First-principles data

When orthorhombic FeMo$_{2}$Pt (#47) is calculated with r2SCAN + SOC, the magnetocrystalline anisotropy energy per unit volume is 2.16 MJ/m³ and the magnetocrystalline energy is 0.78 meV per magnetic atom. We ran r²SCAN on Mg on Ti's site next to a vacancy of O in rutile TiO2 (P42/mnm) (remark: sensitive to the host's soft mode) and found that its pair binding energy for Mg$_\text{Ti}$[−2] + V$_\text{O}$[+2] ⇌ (Mg$_\text{Ti}$-V$_\text{O}$)[0] (isolated defects minus complex) is 0.27 eV. We ran r2SCAN+rVV10 shifted to the HSE06 gap on tetragonal BaNa$_{2}$OTe (#123) and found that its n$_{⊥c}$ (λ = 589 nm) is 2.20 and its index of refraction for c-polarized light (589 nm) is 2.15. We ran r²SCAN on Hf4Zr3N8 (C2/m) and found that its elastic stiffness constant C$_{46}$ is 0.2 GPa. When Sr2P2O5 (Immm) is calculated with GGA-PBEsol, the formation enthalpy is -2.0 eV atom⁻¹. When K2MoOCl5 (Pnma) is calculated with r2SCAN+U+rVV10, the elastic stiffness constant C$_{44}$ is 13.5 GPa, the elastic stiffness constant C$_{55}$ is 7.5 GPa and the elastic stiffness constant C$_{66}$ is 12.7 GPa. We ran r2SCAN+rVV10 on orthorhombic Br$_{3}$ClCs$_{2}$Pd (#38) and found that its n-type DOS effective mass is 2.2 m_e, its effective density of states for electrons at room temperature is 8e+19 cm⁻³, its splitting between the lowest and second-lowest conduction bands is 3.55 eV, its hole mass is 8.9 m_e, its hole DOS mass m$_{dh}$ is 6.7 m_e and its effective density of states in the valence band at room temperature is 4.3e+20 cm⁻³. When tetragonal Cr$_{2}$NOSc$_{4}$Zr$_{2}$ (#139) is calculated with r²SCAN, the electronic density of states near the Fermi level (within about 0.2 eV) is 0.718 states/eV per atom, the spin polarization P close to the Fermi level is -3.16 % and the largest local spin magnetic moment μ$_{spin}$ is 3.989 μB. As measured, EuGa (P-1) has a volume of 27.53 Å³/atom (diffraction). When EuGa (C2/m) is calculated with r²SCAN, the volume is 26 Å3/atom. We ran r²SCAN on Au4SnSb3 (Imm2) and found that its elastic stiffness constant C$_{11}$ is 115 GPa, its elastic stiffness constant C$_{12}$ is 67.4 GPa, its elastic stiffness constant C$_{13}$ is 81.7 GPa, its elastic stiffness constant C$_{22}$ is 157 GPa, its elastic stiffness constant C$_{23}$ is 67.5 GPa and its elastic stiffness constant C$_{33}$ is 117 GPa. We ran r2SCAN+U on monoclinic BaF$_{7}$VZn (#14) and found that its energy above hull (E$_{hull}$) is 0.0 meV atom⁻¹ and its ρ is 4.87 g cm⁻³. When orthorhombic Cr$_{3}$Mo$_{5}$ (#65) is calculated with r²SCAN, the plasma energy is 6.01 eV, the Fermi velocity v$_{F}$ (rms) is 6.24 ×10⁵ m/s, the ρλ is 8.96 ×10⁻¹⁶ Ω m², the ħω_p,min is 5.73 eV, the largest principal value of ω$_{p}$ is 6.15 eV and the resistivity scaling figure of merit ρλ for the best axis is 8.48 ×10⁻¹⁶ Ω m². We ran r2SCAN+rVV10 on the P4/mmm BaNb$_{4}$O$_{6}$(100)/Cmcm AgCuS(010) interface and found that its minimum interfacial distance is 2.51 angstrom and its interface dipole barrier is -1.78 eV. When AgScTe2 (P-3m1) is calculated with r2SCAN+rVV10, the elastic stiffness constant C$_{11}$ is 93.0 GPa, the elastic stiffness constant C$_{12}$ is 43.2 GPa, the elastic stiffness constant C$_{13}$ is 44.1 GPa, the elastic stiffness constant C$_{33}$ is 90.9 GPa, the elastic stiffness constant C$_{44}$ is 20.9 GPa and the elastic stiffness constant C$_{14}$ is 3.0 GPa. When a (301)-oriented surface of triclinic C$_{16}$SrTa$_{8}$Ti$_{7}$ (#2) is calculated with r²SCAN, the vacuum work function is 3.4 eV. We ran MS-B86bl on a Ta substitutional on Cr (TaCr) in A15 Cr$_{3}$Ir (1/24 substitution) (remark: doubtful: it includes the strain energy of another functional's geometry) and found that its substitutional energy is -0.3 eV. We ran r²SCAN on Ga4SnO8 (C2/m) (at 300 K) and found that its lattice thermal conductivity is 14 W/(m·K), its k$_{L}$ (no isotope scattering) is 14 W/(m·K), its phonon thermal conductivity for a grain size of 100 nm is 8.1 W/(m·K), its phonon thermal diffusivity D$_{ph}$ is 5.2 mm²/s, its C$_{V}$ is 2.64 MJ/(m³ K) and its heat-capacity-weighted phonon–phonon linewidth in per cent of frequency is 1.3. When a (001)-oriented surface of orthorhombic CoMn$_{2}$Sn$_{3}$ (#65) (top layer 2 Sn, then Mn$_{2}$CoSn and, on the other side, top layer Mn$_{2}$CoSn, then 2 Sn) is calculated with r²SCAN, the average surface formation energy is 0.86 J/m² and the azimuthally averaged mean surface stress (tensile > 0) is 1.8 N/m. When a (101)-oriented surface of tetragonal NbSn$_{2}$ (#140) (t$_{film}$ = 6.5 Å) is calculated with optPBE-vdW (remark: doubtful: it includes the strain energy of another functional's geometry), the γ$_{surf}$ is 1.1 J/m². We ran r²SCAN on monoclinic Hg$_{3}$Mo$_{4}$Nb$_{4}$Pd (#12) and found that its ρ is 11.54 g cm⁻³, its energy above the convex hull of competing phases is 159 meV atom⁻¹, its cohesive energy is 4.46 eV atom⁻¹ and its electronic DOS g(E$_{F}$) is 0.68 per eV per atom. Experimentally, unstrained ScTe (NiAs type, P63/mmc) has a = 4.12, c = 6.748 Å (298 K). Experimentally, unstrained ScTe (hexagonal, P63/mmc) has a density of 5.65 g/cm³ (298 K). When NiAs-type scandium monotelluride ((11$\bar{2}$0)-plane biaxial strain: -1%) is calculated with r²SCAN, the lattice constant a is 4.116 angstrom, the cell parameter along the c axis is 6.854 angstrom, the ρ is 5.641 g cm⁻³, the mean nearest-neighbour (NN) spacing is 2.932 angstrom, the distance from scandium to the closest atom in its first coordination shell is 2.932 angstrom and the maximum first-shell Sc–neighbour separation r$_{max}$ is 2.943 angstrom. We ran r²SCAN on orthorhombic Ag$_{3}$Ba$_{2}$Pt (#69) and found that its imaginary part of the interband dielectric function at 3 eV is 8.4 and its imaginary part of the interband dielectric function at 5 eV is 3.9. We ran r²SCAN on hexagonal Pd$_{5}$Sc (#191) and found that its computed band gap is 0.0 eV. When triclinic O$_{8}$PuSe$_{2}$Sr (#2) is calculated with r2SCAN shifted to the HSE06 gap, the refractive index n (λ → ∞) is 1.88, the high-frequency relative permittivity is 3.53, the index of refraction n for 589 nm light is 1.95, the double refraction at long wavelengths is 0.099, the refractive-index anisotropy at 589 nm is 0.128 and the absorption threshold for vertical transitions at α = 1 μm⁻¹ is 2.65 eV.